DFT results

| compound | symmetry | system | functional | remark | result | lab value |
|---|---|---|---|---|---|---|
| CoPt3O6 | Cmmm | - | HSE | - | computed least direct gap 1.38 eV; density 11.14 g/cm³ | - |
| hexagonal trisodium antimonide | P6<sub>3</sub>/mmc, hexagonal | (0001) biaxial strain, ε<sub>∥</sub> = +2%, ε<sub>⊥</sub> = 0 | PBE0@PBE | - | computed band gap 1.51 eV | Na3Sb (hexagonal, Na3As type, P63/mmc): band gap = 1.1 eV (n-type) |
| hcp Ru | P63/mmc | at 9 GPa | GFN1-xTB (tight binding) | - | lowest optical phonon at the zone centre (negative if imaginary) 171.5 cm⁻¹ | - |
| LiTcGa<sub>2</sub> | I4/mmm, tetragonal | - | r²SCAN | - | density 7.52 g/cm³; cohesive energy 3.64 eV/atom; states at Fermi level 0.07 per eV per atom | - |
| LiSrBi | Pnma, orthorhombic | - | GGA-PBE | - | volume 29.4 Å³ per atom | - |
| Be<sub>2</sub>PH<sub>2</sub>Cl<sub>3</sub> | C2, monoclinic | - | r²SCAN | - | density 1.82 g/cm³ | - |
| Li<sub>2</sub>(BF<sub>4</sub>)F | C2/m, monoclinic | - | r²SCAN | - | net magnetic moment 0.00 μB per atom | - |
| ZrAuGa | F-43m, cubic | - | r²SCAN | - | density 9.67 g/cm³; energy above competing phases 31 meV/atom; cohesive energy 4.63 eV/atom | - |
| NaCu<sub>2</sub>Ti<sub>2</sub>Te<sub>4</sub> | R3m, rhombohedral | spin-paired calculation | r²SCAN | - | formation energy -0.46 eV per atom | - |
| GeHf<sub>2</sub>O<sub>6</sub> | C222, orthorhombic | (100) biaxial strain, ε<sub>∥</sub> = +1.5%, ε<sub>⊥</sub> = 0 | HSE06@PBE | - | computed band gap 5.91 eV | - |
| 1T-zirconium disulphide | - | - | r²SCAN with independent particles and r²SCAN's gap, where absorption reaches 1 per μm | by direct transitions alone, 0.63 eV above the indirect gap | photon energy at which absorption reaches 1 per μm 2.00 eV | - |
| Fe<sub>2</sub>CoPtN | P4/mmm, tetragonal | - | r²SCAN | - | density 11.19 g/cm³; energy above competing phases 22 meV/atom; cohesive energy 5.11 eV/atom; states at Fermi level 0.55 per eV per atom | - |
| rhombohedral diantimony tritelluride | R-3m, rhombohedral | - | vdW-DF3-opt2 | - | density 6.39 g/cm³; energy above competing phases -29 meV/atom; states at Fermi level 0.00 per eV per atom | density = 6.29 g/cm³ (solid at its melting point) |
| Cs<sub>4</sub>AsI | P4/mmm, tetragonal | - | r²SCAN+rVV10 | - | density 3.65 g/cm³; cohesive energy 2.15 eV/atom; states at Fermi level 0.048 per eV per atom | - |
| RbNaSO<sub>4</sub> | Cm, monoclinic | - | r²SCAN+rVV10 | - | density 3.14 g/cm³; cohesive energy 4.33 eV/atom | - |
| galena (lead monosulfide) | - | under an applied pressure of 3 GPa | LDA | - | longitudinal speed of sound in a polycrystal 3.920 km/s; transverse speed of sound in a polycrystal 2.117 km/s; elastic Debye temperature 244.5 K | PbS (Fm-3m) at ambient pressure: longitudinal speed of sound = 3.65 km/s (from the elastic moduli and density), transverse speed of sound = 1900 m/s (300 K, ultrasonic pulse-echo); PbS (cubic NaCl, Fm-3m) at ambient pressure: Debye temperature = 225 K (calorimetric, three-dimensional Debye fit, 50 K to room temperature) |
| hcp Ag | P63/mmc | started as hcp | GGA-PBEsol | - | density of states within about 0.2 eV of the Fermi level 0.290 states/eV per atom; mean Fermi velocity 12.89 10⁵ m/s; shear modulus (Hill average) 35.43 GPa; Young's modulus (Hill average) 96.53 GPa; energy relative to the fcc structure 4.09 meV/atom; Poisson's ratio (Hill average) 0.362 | Ag (Fm-3m): Poisson's ratio = 0.367 (293 K, isotropic aggregate); Ag (fcc, Fm-3m): shear modulus = 30 GPa, Young's modulus = 83 GPa |
| ordered In<sub>0.5</sub>Al<sub>0.5</sub>N | R3m, rhombohedral | - | GGA-PBEsol | - | volume 12.9 Å³ per atom | - |
| Cs2KTbCl6 | Fm-3m | - | r²SCAN0 | - | volume 35.1 Å³ per atom | - |
| Pb<sub>3</sub>CdSe<sub>4</sub> | R-3m, rhombohedral | - | GGA-PBEsol | - | elastic Debye temperature 191.9 K | - |
| NaAlSi | P4/nmm, tetragonal | - | HSE | - | computed band gap 0.00 eV | band gap = 0 eV (a metal, no gap) |
| BaAlSi<sub>3</sub> | I4mm, tetragonal | - | r²SCAN | - | volume 21.5 Å³ per atom | - |
| ordered W<sub>0.75</sub>Mo<sub>0.25</sub>Al | P4mm, tetragonal | - | GGA-PBE | - | formation energy -0.13 eV per atom | - |
| CsLa(SeO4)2 | P21/c | - | r²SCAN | - | density 4.52 g/cm³; energy above competing phases -37 meV/atom; cohesive energy 4.43 eV/atom | - |
| TaW<sub>2</sub>MoC<sub>4</sub> | Pmm2, orthorhombic | - | GGA-PBEsol | - | volume 10.5 Å³ per atom | - |
| YBiSe3 | R3m | - | r²SCAN+rVV10 | - | formation energy -1.28 eV per atom | - |
| NbN on nitride planes Al·Al·Al·Al·Ga·Al·Ga·Al·Ga·Al on GaN at +0% strain, In in channel plane 2 | - | - | GGA-PBEsol | planes in order from the GaN | sheet density 11.7 10¹²/cm²; mean barrier height 1.35 eV; least buckling of a nitride plane 0.56 Å; depth of the electron gas 3.69 Å; subband splitting 0.810 eV | - |
| Zn<sub>4</sub>VN<sub>4</sub> | P-43m, cubic | - | GGA-PBEsol | - | volume 11.5 Å³ per atom | - |
| SrAl<sub>4</sub> | I4/mmm, tetragonal | - | MACE-MPA-0 (machine-learned potential) | - | lowest optical phonon at the zone centre (negative if imaginary) 93.68 cm⁻¹ | - |
| NdNiSn | Pnma, orthorhombic | - | r²SCAN | - | density 8.21 g/cm³; energy above competing phases -11 meV/atom; states at Fermi level 0.78 per eV per atom | - |
| SrCoO<sub>2</sub> | I-42d, tetragonal | - | r²SCAN+U | - | largest altermagnetic splitting 0.09 eV; lead of the best altermagnetic order over the best other 2.3 meV per magnetic atom | - |
| K3LiI4 | R3m | - | r²SCAN+rVV10 | - | net magnetic moment 0.00 μB per atom | - |